Calculated properties

r2SCAN meta-GGA predicts that SrCa5Ag6 (#10) has an electric field gradient V_zz at Sr of -0.31 ×10²¹ V/m², a η of the EFG at Sr of 0.71, a modulus of the strontium nuclear quadrupole coupling e²Qq/h of 2.30 MHz and a max. NQR freq. (Sr) of 0.368 MHz. r2SCAN meta-GGA gives AgGaSiO4 (#82) an electron effective mass for density of states calculations of 0.40 m0, a conduction-band effective DOS at 300 K of 6.4e+18 per cm³, an energy separation between the two lowest conduction bands of 4.96 eV, a m_h* of 5.1 m0, a hole DOS effective mass of 15 m0 and an effective density of states at the valence band edge at 300 K of 1.4e+21 per cm³. r2SCAN+rVV10 predicts that CuHgTeCl (#55) has a distance to the convex hull of 33 meV per atom, a cohesive energy E_c of 2.58 eV atom⁻¹, a ρ of 6.72 g/cm3 and an E_form (SOC) of -0.405 eV atom⁻¹. r2SCAN meta-GGA predicts that CsKBrI (R3m) has an E_form of -1.96 eV atom⁻¹. r2SCAN+rVV10 gives cubic ZrRh3(100) grown on tetragonal SnO(001) a minimum distance across the interface d_min of 2.78 Å and an interface dipole of 0.72 eV. r2SCAN meta-GGA predicts that Fe2AlB2 (#141) has an average volume per atom of 9.1 Å3/atom. Experimentally, Fe2AlB2 (Cmmm) has a volume of 9.28 Å³/atom (diffraction). r2SCAN meta-GGA predicts that Sc2Ti (#12) has a minimum Sc–Sc interatomic distance of 3.02 Å, a minimum Ti–Ti interatomic distance of 3.04 Å and a minimum scandium–titanium bond distance d_min of 3.05 Å. DFT (PBEsol) predicts that V5Pd (#123) has an elastic stiffness constant C33 of 299.6 GPa, an elastic stiffness constant C44 of 22.33 GPa, a Poisson's ratio (Hill) of 0.405, a polycrystalline longitudinal sound velocity of 5.847 km s⁻¹, a v_t (polycrystal) of 2.341 km s⁻¹ and a Debye temperature Θ_D from the average sound velocity of 333.9 K. r2SCAN+rVV10 shifted to the HSE06 gap gives TiHSeCl (#160) a refractive index in the long-wavelength limit of 2.97, a high-frequency relative permittivity of 8.83, a n at 589 nm of 3.54, an optical anisotropy Δn in the long-wavelength limit of 0.475, a Δn at 589 nm of 0.905 and an energy at which direct absorption first reaches 1 per micrometre of 2.27 eV. HSE06 hybrid DFT gives BaLa (#65) an E_form of 0.22 eV atom⁻¹. r2SCAN meta-GGA gives La2Ir2Cu (Immm) an intrinsic resistivity at 300 K of 42.0 uOhm cm. r2SCAN meta-GGA predicts that Na2In2ZrS6 (#12) has a theoretical E_g (direct) of 1.70 eV. r2SCAN meta-GGA predicts that LiCoAs (P4/nmm) has a maximum local spin magnetic moment μ_spin within a sphere of 0.85 Bohr magnetons. r2SCAN+rVV10 predicts that C8H4N2 (#31) has a ρ of 1.34 g/cm3. r2SCAN+rVV10 gives hexagonal ZnO(11-20) grown on monoclinic LaNbO4(010) an interface separation energy of 1.52 J/m2, a minimum distance across the interface d_min of 2.00 Å and an interface dipole of 0.680 eV. r2SCAN meta-GGA gives SrSbTeO6 (#163) an electric field gradient V_zz at Sr of -2.86 ×10²¹ V/m², a η of the EFG at Sr of 0.05, a modulus of the strontium nuclear quadrupole coupling e²Qq/h of 21.1 MHz, a max. NQR freq. (Sr) of 3.52 MHz, an electric field gradient V_zz at Sb of 3.98 ×10²¹ V/m² and a η of the EFG at Sb of 0.00.